Compound  Space group  Case  Theory  Remark  Result  expt.
ZrRh2Ag  P4/mmm  -  r2SCAN  -  4d-projected electron count per Zr site in the occupied bands 2.9; Zr 4d-band center vs. E$_{F}$ (occupied states) -2.70 eV; 4d-projected electron count per Rh site in the occupied bands 8.4; Rh 4d-band center vs. E$_{F}$ (occupied states) -2.05 eV; 4d-projected electron count per Ag site in the occupied bands 9.7; Ag 4d-band center vs. E$_{F}$ (occupied states) -4.97 eV  -
interface between Ir(001) and CdF$_{2}$(110)  -  -  r2SCAN+rVV10  this method failed a lab check: a work of adhesion's change between two substrates  interfacial cleavage energy 1.29 J m⁻²; min(W$_{sep}$, 2γ_metal) 1.29 J m⁻²; equilibrium wetting angle θ$_{eq}$ 130 deg  -
CuMg2InS4  I-42m  Cu on Mg's site  DD-RSH-CAM  -  charge-state transition level (+/0) referenced to the VBM 1.03 eV; charge-state transition level (+/0) under the CBM 2.30 eV; charge-state transition level (0/−) referenced to the VBM 2.29 eV; charge-state transition level (0/−) under the CBM 1.04 eV  -
UZrSe$_{4}$  C2/m  -  r2SCAN+rVV10  -  U 6d PDOS at E$_{F}$ (states/eV/U atom) 0.088; U 5f PDOS at E$_{F}$ (states/eV/U atom) 1.57; Zr 4d PDOS at E$_{F}$ (states/eV/Zr atom) 0.39; Se 4p PDOS at E$_{F}$ (states/eV/Se atom) 0.045  -
BeCd3O4  I-42m  on the lattice of BeZn3O4  HISS  -  calculated smallest direct gap 2.917 eV  -
ordered Pb$_{3}$MgTe$_{0.5}$S$_{0.5}$Se$_{3}$  I4mm  -  r2SCAN  -  average electron effective mass 0.16 m0  -
Y$_{2}$Ir$_{5}$GeB$_{2}$  P4/mbm  -  r2SCAN  -  mean imaginary dielectric constant ε₂ due to interband transitions at wavelengths of 800 to 2500 nm 26  -
Ag$_{2}$Co$_{2}$NpS$_{6}$  C2/m  -  r2SCAN  -  Np spin moment magnitude (with SOC) 2.68 μ_B; total spin magnetization with SOC 2.87 μB per formula unit  -
Hf$_{2}$CoSn  P2$_{1}$/m  (0 1 0) surface plane, t$_{film}$ = 3.6 Å  HSEsol+SOC  -  work function 3.8 eV  -
Sr$_{2}$PdH$_{4}$  I4/mmm  -  MACE-MPA-0 (machine-learned potential)  -  Voigt–Reuss–Hill shear modulus 19.57 GPa; polycrystalline Young's modulus (Hill) 50.17 GPa; C$_{11}$ 74.60 GPa; C$_{12}$ 13.00 GPa; C$_{13}$ 25.58 GPa; C$_{33}$ 67.67 GPa  -
Fe$_{2}$Co$_{3}$Pt$_{2}$Ni  C2  point defect $\mathrm{B_{Ni}}$, 1/4 substitution  HSE12s  doubtful: the cells may be in different spin or electronic states, so their differences needn't come from the stated change  electronic DOS in a window of about ±0.4 eV centered on the Fermi energy 0.268 states/eV per atom; electron spin polarization in an energy window around E$_{F}$ -20.30 %; net magnetic moment of the simulation cell (spin only) 57.05 μ_B; largest local magnetic moment (spin contribution) 3.564 μ_B  -
AgGeF$_{5}$  C2/c  electrons  HSE06+SOC  -  Seebeck coefficient at 600 K and a carrier concentration of 1e+18 cm⁻³ -506 μV K⁻¹; Seebeck coefficient at 600 K and a carrier concentration of 1e+19 cm⁻³ -310 μV K⁻¹; Seebeck coefficient at 600 K and a carrier concentration of 1e+20 cm⁻³ -133 μV K⁻¹  -
C$_{22}$H$_{30}$O$_{4}$S$_{2}$Si$_{2}$  P$\bar{1}$  -  r2SCAN+rVV10  -  2p-projected electron count per O site in the occupied bands 4.8; oxygen 2p band centre (filled states only, valence band top at zero) -3.27 eV; 3p-projected electron count per S site in the occupied bands 1.7; sulfur 3p band centre (filled states only, valence band top at zero) -6.96 eV  -
MgHg$_{2}$Te$_{3}$  Cc  -  GW (G0W0 from r2SCAN)  -  calculated minimum direct energy gap 1.21 eV; Z$_{VBM}$ 0.75; QP weight at the CBM 0.77; calculated electronic band gap E$_{g}$ with SOC included 0.97 eV; calculated minimum direct band gap with spin-orbit coupling 0.97 eV  -
ordered In$_{0.6}$Al$_{0.4}$As$_{0.8}$Sb$_{0.2}$  Imm2  -  r2SCAN  -  direction-averaged hole mass m$_{h}$ (harmonic mean) 0.128 m0  -
pentacopper silicide  P$\bar{6}$2m  -  r2SCAN  -  imaginary part of the interband dielectric function at 3 eV 10; imaginary part of the interband dielectric function at 5 eV 6.8  -
TaCo$_{4}$Al$_{5}$  P4/mmm  -  HISS  -  atomic volume 12 Å³/atom  -
L21 MnCu$_{2}$Al  -  -  TM  -  atomic volume 12 Å³/atom  volume = 13.17 Å³/atom (diffraction)
Mg$_{3}$Ag$_{3}$Zn$_{2}$Ga  P$\bar{6}$2m  -  r2SCAN  -  unscreened intraband plasma energy 5.88 eV; lowest of the three principal unscreened plasma energies 5.66 eV; lowest plasmon frequency 11.32 eV; quasi-static Q$_{LSPR}$ (−ε$_{1}$/ε$_{2}$) at 633 nm 0.45; fraction of incident sunlight absorbed by an opaque specimen 25 %; luminous transmittance T$_{lum}$ for a 10 nm thin film 15 %  -
BaLa$_{2}$Ru  R$\bar{3}$m  -  r2SCAN  -  5p-projected electron count per Ba site in the occupied bands 6.0; Ba 5p-band center vs. E$_{F}$ (occupied states) -14.65 eV; 5d-projected electron count per La site in the occupied bands 2.1; La 5d-band center vs. E$_{F}$ (occupied states) -1.55 eV; 4f-projected electron count per La site in the occupied bands 0.2; La 4f-band center vs. E$_{F}$ (occupied states) -1.55 eV  -
Ra2AsBr  R-3m, no. 166  -  r2SCAN+rVV10 shifted to the HSE06 gap  -  ordinary refractive index at 589 nm 2.84; real part of the refractive index for E ∥ c at 589 nm 2.66  -
BaAg$_{2}$F$_{8}$  I422  -  r2SCAN  -  ΔH$_{f}$ -2.0 eV/atom  -
Ni$_{5}$Cu  P$\bar{6}$m2  under biaxial strain of -1.5% in the (0001) plane  PBEsol  -  atomic volume 10 Å³/atom  -
a-Ge$_{0.61}$Si$_{0.39}$O$_{x}$  -  -  r2SCAN  a learned potential made the glass  static relative permittivity ε$_{r}$ 4.895  -
ordered Sr$_{0.8}$Ca$_{0.2}$O  I4/m  point defect $\mathrm{Cr_{Ca}}$  r2SCAN with HSE06 band edges  further charges may be stable  E$_{ZPL}$ (electron capture, initial charge +2) 3.17 eV; E$_{rel}$ (e⁻ capture at q = +2) 1.50 eV; mean phonon energy E$_{ph}$ for capture of an electron by the +2 charge state 65 meV; lower bound on the Huang–Rhys factor S for electron capture in charge state +2 23.1; classical CC-diagram barrier to nonradiative electron trapping by a defect of charge +2 0.46 eV; E$_{em}$ (radiative e⁻ capture, initial charge +2) 1.67 eV  -
Sc$_{6}$MnZn$_{5}$  Immm  -  r2SCAN  -  atomic volume 19 Å³/atom  -
BaCu3Zn  P21/m  -  r2SCAN  -  unscreened intraband plasma energy 3.69 eV; lowest of the three principal unscreened plasma energies 2.20 eV; lowest plasmon frequency 7.78 eV; quasi-static Q$_{LSPR}$ (−ε$_{1}$/ε$_{2}$) at 633 nm 0.65; fraction of incident sunlight absorbed by an opaque specimen 38 %; luminous transmittance T$_{lum}$ for a 10 nm thin film 35 %  -
Ba$_{5}$Sb$_{2}$O$_{10}$  Cmc2$_{1}$  -  r2SCAN  -  average Ba Bader charge 1.58 e; average Sb Bader charge 2.95 e; average O Bader charge -1.38 e  -
spinel FeCr2S4  Fd-3m  -  vdW-DF-cx  -  Fe spin moment 2.80 μ_B; Cr spin moment 2.49 μ_B  ordered moment = 4.2 μB (powder, for Fe, neutron diffraction), ordered moment = 2.9 μB (for Cr, at 4.2 K, by neutron diffraction, on a powder)
C15H6F4INO  P21  -  r2SCAN+rVV10 shifted to the HSE06 gap  -  direct-transition absorption onset at α = 1 × 10⁴ cm⁻¹ 3.72 eV; calculated absorption onset relative to the band gap 0.01 eV; direct-transition absorption onset at α = 10 × 10⁴ cm⁻¹ 3.76 eV; α at 589 nm (direct transitions only) 0.00 per μm; limiting efficiency of a 0.5-micrometre-thick solar cell based on the direct absorption spectrum 0.5 %  -
cristobalite-type germanium dioxide  P4$_{1}$2$_{1}$2  point defect $\mathrm{Al_{Ge}}$  DD-RSH-CAM  further charges may be stable  charge-state transition level (0/−) referenced to the VBM 3.65 eV; charge-state transition level (0/−) under the CBM 4.54 eV  -
Y$_{2}$Au$_{2}$Al  P4/mbm  -  r2SCAN  -  Y 4d PDOS at E$_{F}$ (states/eV/Y atom) 0.90; Au 5d PDOS at E$_{F}$ (states/eV/Au atom) 0.074; Al 3p PDOS at E$_{F}$ (states/eV/Al atom) 0.50  -